DFT results

compound  symmetry  functional  result  experiment
orthorhombic Pd$_{4}$Ag$_{3}$Au$_{4}$  Immm  r²SCAN  ΔE$_{hull}$ 40 meV per atom; cohesive energy 3.60 eV atom⁻¹; density of states at the Fermi level 0.36 per eV per atom; band value of the electronic specific heat coefficient 9.2 mJ/(mol K²); ρ$_{calc}$ 13.95 g/cm3; SOC-corrected formation energy -0.080 eV atom⁻¹  -
tetragonal Ag$_{2}$MnGeSe$_{4}$  I$\bar{4}$  a learned potential, harmonic, at constant volume, without any electrons' part, on a structure that the potential relaxed and DFT didn't  harmonic heat capacity at 298 K by a learned potential 189.6 J/(mol K)  -
tetragonal Ta$_{2}$NbSb  P4$_{2}$/mmc  r²SCAN  ΔE$_{hull}$ 1 meV per atom; cohesive energy 6.45 eV atom⁻¹; density of states at the Fermi level 0.31 per eV per atom; band value of the electronic specific heat coefficient 2.92 mJ/(mol K²); ρ$_{calc}$ 13.06 g/cm3; SOC-corrected formation energy -0.233 eV atom⁻¹  -
cubic YRu$_{2}$Zn$_{20}$  Fd$\bar{3}$m  r²SCAN  ΔE$_{hull}$ 8 meV per atom; cohesive energy 2.21 eV atom⁻¹; density of states at the Fermi level 0.30 per eV per atom; band value of the electronic specific heat coefficient 16.3 mJ/(mol K²); ρ$_{calc}$ 7.64 g/cm3  Sommerfeld coefficient 34 mJ/(mol K²) (at a low temperature, by heat capacity, on a single crystal)
tetragonal YCuSbO  P4/nmm  r²SCAN  ΔE$_{hull}$ 31 meV per atom; cohesive energy 5.18 eV atom⁻¹; density of states at the Fermi level 0.19 per eV per atom; band value of the electronic specific heat coefficient 1.80 mJ/(mol K²); ρ$_{calc}$ 6.46 g/cm3; SOC-corrected formation energy -1.828 eV atom⁻¹  -
Pd6InSb2  P-62m  r²SCAN  ΔE$_{hull}$ 14 meV per atom; cohesive energy 4.05 eV atom⁻¹; density of states at the Fermi level 0.18 per eV per atom; band value of the electronic specific heat coefficient 3.96 mJ/(mol K²); ρ$_{calc}$ 10.7 g/cm3; SOC-corrected formation energy -0.473 eV atom⁻¹  -
orthorhombic MoPAs  Cmc2$_{1}$  PBEsol+DMFT  electronic specific heat coefficient C$_{el}$/T 1.419 mJ/(mol K²)  -
tetragonal La$_{2}$AgGa$_{4}$Al$_{3}$  P$\bar{4}$m2  r²SCAN  ΔE$_{hull}$ 30 meV per atom; cohesive energy 3.82 eV atom⁻¹; density of states at the Fermi level 0.23 per eV per atom; band value of the electronic specific heat coefficient 5.5 mJ/(mol K²); ρ$_{calc}$ 6.01 g/cm3  -
trigonal CaLaCu$_{2}$Ga$_{2}$  P$\bar{3}$m1  r²SCAN  ΔE$_{hull}$ 55 meV per atom; cohesive energy 3.66 eV atom⁻¹; density of states at the Fermi level 0.81 per eV per atom; band value of the electronic specific heat coefficient 11.52 mJ/(mol K²); ρ$_{calc}$ 5.71 g/cm3  -
rhombohedral Zr$_{2}$C  R$\bar{3}$m  r²SCAN  frequency of the lowest Γ-point optical mode (negative values denote imaginary frequencies) 185.2 1/cm; average linear CTE at 300 K 4.811 ppm/K; overall Grueneisen parameter (T = 300 K) 0.880; heat capacity C$_{p}$ at 300 K 63.06 J/(mol K); entropy at 298.15 K 69.54 J/(mol K)  -
tetragonal YVRu$_{2}$  P4/mmm  r²SCAN  ΔE$_{hull}$ 84 meV per atom; cohesive energy 5.61 eV atom⁻¹; density of states at the Fermi level 0.65 per eV per atom; band value of the electronic specific heat coefficient 6.12 mJ/(mol K²); ρ$_{calc}$ 8.69 g/cm3  -
tetragonal SrMgSbF  P4/nmm  r²SCAN  phonon contribution to the entropy (T = 50 K) 16.0 J/(mol K); phonon contribution to the entropy (T = 100 K) 48.4 J/(mol K); phonon contribution to the entropy (T = 200 K) 101.2 J/(mol K); phonon contribution to the entropy (T = 298 K) 137.6 J/(mol K); phonon contribution to the entropy (T = 600 K) 204.8 J/(mol K); phonon contribution to the entropy (T = 1000 K) 255.6 J/(mol K)  -